We ran DFT (r2SCAN) on Ba2In2Se5 [Pbca, No. 61] and found that its lattice constant a is 12.372 Å and its lattice constant b is 13.794 Å. In experiments on Ba2In2Se5 (Pbca), a = 12.225, b = 13.657, c = 13.182 Å (diffraction, on the paper's own axes).

When K2ZnPd2O6 [C2/m] is calculated with DFT (r2SCAN), the energy above hull is 0.0 meV/atom, the cohesive energy is 3.72 eV/atom and the density is 5.03 g/cm³.

We ran r2SCAN+rVV10 on a-Ge3Se3S4 (remark: a learned potential made the glass; this method failed its lab check; its conductivities tend to be low) and found that its Allen-Feldman thermal conductivity (600 K) is 0.170 W/(m K).

We ran r2SCAN+rVV10 on TlSrPuBr6 [P-31c, No. 163] and found that its distance to the next valence band of its spin is 0.00 eV and its distance to the valence top of the other spin is 1.02 eV.

We ran r2SCAN+U on Sr2MnSnO6 [Fm-3m, No. 225] and found that its Curie Weiss temperature is -61 K.

We ran DFT (r2SCAN) on LaZnGa [P63/mmc, No. 194] and found that its states at the Fermi level per eV per atom of its element (La 5d) is 0.75, its states at the Fermi level per eV per atom of its element (La 4f) is 0.044, its states at the Fermi level per eV per atom of its element (Zn 3d) is 0.012, its states at the Fermi level per eV per atom of its element (Ga 4s) is 0.005 and its states at the Fermi level per eV per atom of its element (Ga 4p) is 0.25.

We ran hybrid DFT (HSE06) on TlCaVBr6 [C2/c] and found that its sizes of the largest moments within atomic spheres (V) is 1.85 μB.

When GeSe [R3m, No. 160] is calculated with DFT (r2SCAN), the static dielectric constant is 39.2.

We ran DFT-LDA on the BaHfAs2 (11-20) surface [R-3m, No. 166] (thickness t = 10.0 Å) and found that its work function is 3.60 eV.

When holmium on the zirconium site in scheelite-type ZrGeO4 is calculated with r2SCAN with HSE06 band edges (remark: further charges may be stable; 4f levels left out), the transition level above valence band (0/-1) is 0.89 eV and the transition level below conduction band (0/-1) is 4.88 eV.

When ZnSiP2 [Pna21, No. 33] (uniaxially strained by -0.75% along [100]) is calculated with DFT-LDA, the calculated band gap is 1.29 eV. In experiments on ZnSiP2 (chalcopyrite, I-42d), the band gap is 2.13 eV (300 K, pseudodirect, undoped).

We ran r2SCAN + SOC on RbMnAsCl6 [P312] and found that its magnetic anisotropy constant is 0.0045 MJ/m³ and its magnetic anisotropy energy is 0.0074 meV per magnetic atom.